Simulation summary

Compound	Space group	System	Functional	Remark	Result	observed
cubic Mn2TaAl	Fm-3m, No. 225	-	DFT-r2SCAN	-	colour CIELAB (L*) 73; colour CIELAB (a*) 5; colour CIELAB (b*) -6; colour CIELAB (C*) 7	-
MnCu2Au2	C2/m	-	r2SCAN+SOC	-	magnetic hardness parameter 1.33; bound on the energy product 90 kJ/m³; spin magnetisation 0.67 T	-
Pm-3m RuAl(100) on Pnma SrHfO3(010)	-	-	r2SCAN+rVV10 with HSE06 band edges	this method failed a lab check: a barrier's change between two metals on one substrate	electron barrier 2.84 eV; hole barrier 2.90 eV	-
trigonal KAu8Ga14	P-3m1, No. 164	-	r2SCAN+rVV10	-	net magnetic moment 0.00 μB per atom	-
luzonite-type In3GaAs4	P-43m	In 3d core level, reference: indium, in space group 139	DFT-r2SCAN	-	binding energy from the valence band top 443.90 eV; binding energy shift 0.00 eV; initial state part of the shift -0.49 eV; screening part of the shift 0.50 eV	-
orthorhombic Ba2TaN3	Cmcm, No. 63	-	DFT-r2SCAN	-	elastic constant (C11) 124 GPa; elastic constant (C12) 69.1 GPa; elastic constant (C13) 51.1 GPa; elastic constant (C22) 117 GPa; elastic constant (C23) 40.0 GPa; elastic constant (C33) 143 GPa	-
Sn2GeSiN4	I-4	-	DFT-r2SCAN	-	density 5.917 g/cm³; mean distance to the nearest neighbour 1.970 Å; lattice constant a 5.416 Å; lattice constant c 7.543 Å; mean distance from the Sn site to its 4 nearest neighbours 2.577 Å	-
Y4Zr3O12	P1	(12-3) surface, ending in Y4Zr3O12 over Y4Zr3O12, from the bulk band edges	DFT-HSE06	-	surface electron affinity 0.59 eV	-
hexagonal Y2NiZnSi2	P-6m2, No. 187	-	DFT-r2SCAN	-	calculated band gap 0.00 eV	-
trigonal InTi3Se6	P-3m1, No. 164	-	r2SCAN+rVV10	-	electrons per atom (filled shells, In 5s) 1.6; band centre from the Fermi level (filled shells, In 5s) -4.13 eV; electrons per atom (filled shells, In 5p) 1.2; electrons per atom (filled shells, Ti 3d) 2.7; band centre from the Fermi level (filled shells, Ti 3d) -3.08 eV; electrons per atom (filled shells, Se 4p) 4.5	-
monoclinic ordered TiGe0.25Si0.75	P2_1/m, No. 11	-	DFT-r2SCAN	-	net magnetic moment 0.00 μB per atom	-
zinc gallium oxide spinel	-	selenium incorporated on the gallium sublattice (Se(Ga)), 1 in 8	GAM	doubtful	calculated widest gap near the Fermi level 1.335 eV	-
tetragonal NbMn4P2	P4_2/mnm, No. 136	(100) surface plane, 6.7 Å film	DFT-PBEsol	doubtful	density of states within about 0.2 eV of the Fermi level 0.723 states/eV per atom; spin polarisation near the Fermi level 5.37 %; largest spin moment on one atom 3.233 μB	-
PtPb2	Fm-3m	on the lattice of PtIn2	SOGGA	-	lowest optical phonon at the zone centre (negative if imaginary) 132.9 cm⁻¹	-
MgCdO2	Pmmn	(100) surface, 9.4 Å film	HISS	-	calculated band gap 2.32 eV	-
tetragonal SmMnSbO	P4/nmm, No. 129	at 600 K	DFT-r2SCAN	-	lattice thermal conductivity 2.8 W/(m K); isotopically pure lattice thermal conductivity 2.8 W/(m K); lattice thermal conductivity in 100 nm grains 2.2 W/(m K); lattice thermal diffusivity 1.4 mm²/s; isochoric heat capacity 1.99 MJ/(m³ K); heat capacity weighted anharmonic linewidth percent of frequency 2.9	-
orthorhombic AgCuO2	Pmna, No. 53	-	DFT (LDA)	-	density of states within about 0.2 eV of the Fermi level 0.504 states/eV per atom	-
orthorhombic CaCd2SSe2	Imm2, No. 44	-	DFT-r2SCAN	-	transverse speed of sound in a polycrystal 1.525 km/s; elastic Debye temperature 166.2 K	-
orthorhombic CsYCdSe3	Cmcm, No. 63	-	r2SCAN+rVV10	-	electrons per atom (filled shells, Cs 5p) 6.0; band centre from the valence band top (filled shells, Cs 5p) -7.90 eV; electrons per atom (filled shells, Y 4d) 1.8; electrons per atom (filled shells, Cd 4d) 10; band centre from the valence band top (filled shells, Cd 4d) -8.03 eV; electrons per atom (filled shells, Se 4p) 5.0	-
tetragonal Ba5Au4In	P4/mmm, No. 123	-	DFT-r2SCAN	-	colour CIELAB (L*) 73; colour CIELAB (a*) -1; colour CIELAB (b*) 8; colour CIELAB (C*) 8	-
ThCr2Si2-type KNi2Se2	I4/mmm	double counting: fixed, kelvin: 600	r2SCAN+DMFT at 600 K with a fixed double counting	-	magnetic ions' share of the states at the poorer edge of the gap by DMFT, taken as 0 if there is no gap or a wide band sets it 0.00 %	-
tetragonal Sr2CaAu4Al3	P-4m2, No. 115	-	DFT-r2SCAN	-	quadrupole coupling size (Ca) 2.86 MHz; highest NQR line (Ca) 0.613 MHz	-
trigonal PbGe14Si	P3m1, No. 156	at 1 GPa	DFT-r2SCAN	-	volume 23.3 Å³ per atom	-
orthorhombic ordered TlTe0.5S1.5	Pnma, No. 62	at 300 K	r2SCAN+rVV10	-	lattice thermal conductivity within one 100 nm grain (a) 0.51 W/(m K); lattice thermal conductivity within one 100 nm grain (b) 0.48 W/(m K); lattice thermal conductivity within one 100 nm grain (c) 0.56 W/(m K)	-
tetragonal Cu2MgO4	I4_1/a, No. 88	neutral magnesium-site vacancy (V(Mg)), Mg-rich	DFT-r2SCAN	-	unrelaxed formation energy 10.11 eV; change of net moment 2 μB	-
monoclinic Ba5Nb5O14	P2/m, No. 10	-	DFT-r2SCAN	-	elastic constant (C44) 79.3 GPa; elastic constant (C55) 89.3 GPa; elastic constant (C66) 87.1 GPa; elastic constant (C15) 34.8 GPa; elastic constant (C25) 9.2 GPa; elastic constant (C35) 13.3 GPa	-
monoclinic FeCr2S4 (iron thiochromite)	C2/m, No. 12	at 12 GPa	PET-OMat-S (machine-learned potential)	-	volume 12.7 Å³ per atom	FeCr2S4 (Fd-3m) at ambient pressure: volume = 17.85 Å³/atom (diffraction)
orthorhombic PtZn7Ni	Fmm2, No. 42	-	MACE-MPA-0 (machine-learned potential)	-	shear modulus (Hill average) 31.18 GPa; Young's modulus (Hill average) 84.45 GPa; Poisson's ratio (Hill average) 0.354; longitudinal speed of sound in a polycrystal 3.841 km/s; transverse speed of sound in a polycrystal 1.825 km/s; elastic Debye temperature 253.5 K	-
non-crystalline (WO3)0.33(TeO2)0.67	-	-	r2SCAN+rVV10	a learned potential made the glass	density 5.863 g/cm³; Young's modulus 41.862 GPa; mean coordination of the cations 4.580; mean bond length 1.936 Å; formation energy -1.539 eV/atom	-
X2-Y2SiO5	C2/c	+2% biaxial strain in the (001) plane	DFT-r2SCAN	-	volume 13.8 Å³ per atom	unstrained Y2SiO5 (C2/c): volume = 13.83 Å³/atom (diffraction)
orthorhombic Y17Mg11Pt8	Pmmm, No. 47	-	DFT-r2SCAN	-	mean Bader basin volume (Y) 19.2 Å³; mean Bader basin volume (Mg) 25.0 Å³; mean Bader basin volume (Pt) 38.3 Å³	-
orthorhombic Y2NiSi	Amm2, No. 38	-	DFT-PBEsol	-	volume 20.6 Å³ per atom	-